Calculated properties

| crystal | symmetry | system | functional | volume [Å³/atom] | experimental value |
|---|---|---|---|---|---|
| P2 Rh9 Sn3 Y3 | P-62m, #189 | - | r²SCAN | 16.8 | - |
| Fe1 Ho3 O6 | R-3, #148 | - | r²SCAN | 13.4 | - |
| Fe2 Ga1 Ge2 Si1 Y2 | Amm2, #38 | - | r²SCAN | 17.7 | - |
| Tl3Y2BiSe6 | C2/m | - | r²SCAN+rVV10 | 28.9 | - |
| Cl5 H1 Hg1 Rb2 | Cmc21, #36 | - | r²SCAN+rVV10 | 27.2 | - |
| Ni1 Sc3 Si3 | C2/m, #12 | - | r²SCAN | 16.7 | - |
| Cl6 Li1 Pa1 Tl1 | P-31c, #163 | - | r²SCAN+rVV10 | 30.0 | - |
| hexagonal perovskite Ba5Ta4O15 | - | - | GGA-PBE | 14.7 | volume = 14.23 Å³/atom (diffraction) |
| monoclinic KYbW | - | - | MS2 | 12.9 | - |
| B3 O6 Sc1 | C2, #5 | - | r²SCAN | 11.5 | - |
| C30H32N6NiO4P2S4 | P-1 | - | r²SCAN+rVV10 | 10.7 | - |
| C1 Cu1 N1 O1 | P21/m, #11 | +0.75% equibiaxial strain in (001) | r²SCAN+D3(BJ) | 12.9 | - |
| Ge1 Sn2 Sr5 | Ima2, #46 | - | r²SCAN | 36.3 | - |
| Hf1 Ni1 Ru1 Si2 | I-4m2, #119 | - | GGA-PBEsol | 14.1 | - |
| HfCu2Ga3 | Cmmm | - | r²SCAN | 14.9 | - |
| RuC4O4 | Ibam | - | rVV10 | 15.5 | RuC4O4 (P21/c): volume = 15.85 Å³/atom (293 K, diffraction) |
| Am2 Ca1 O9 Ra3 | P-3m1, #164 | - | r²SCAN | 16.8 | - |
| cubic Laves phase NbCo2 | - | +2% equibiaxial strain in (001) | MACE-MPA-0 (machine-learned potential) | 13.0 | unstrained NbCo2 (Fd-3m): volume = 12.95 Å³/atom (diffraction) |
| Co1 La1 O6 Po1 | P312, #149 | - | GGA-PBEsol | 13.5 | - |
| Ga1 Mg3 Sr1 | P21/m, #11 | - | r²SCAN | 26.3 | - |
| As2 O6 Sr1 | P63/mcm, #193 | - | r²SCAN | 12.5 | - |
| Ir1 Pd1 Sc1 Sn1 | F-43m, #216 | - | r²SCAN | 17.1 | - |
| LiNiH3 | Pm-3m | - | r²SCAN+rVV10 | 6.6 | - |
| Al1 Th2 | I4/mcm, #140 | - | r²SCAN+rVV10 | 27.9 | - |
| Br4 K1 O1 Ta1 | C2, #5 | - | r²SCAN | 28.4 | - |
| Ca1 O4 Zn3 | P1, #1 | - | SevenNet-l3i5 (machine-learned potential) | 13.7 | - |
| Ge1 P2 Sn1 | I-42d, #122 | - | GGA-PBEsol | 21.6 | - |
| antimony(III) fluoride | Ama2, #40 | - | r²SCAN+rVV10 | 15.5 | volume = 16.76 Å³/atom (diffraction) |
| silicon ditelluride | I4/mcm, #140 | 4.5 GPa | r²SCAN | 24.6 | - |
| Mg1 N3 Ti2 | C2/m, #12 | - | r²SCAN | 9.6 | - |
| La5Cu4Al | P4/mmm | - | HSE | 25.5 | - |
| C16H22Br6F2N2Sn | P-1 | - | rev-vdW-DF2 | 12.6 | volume = 12.91 Å³/atom (296 K, diffraction) |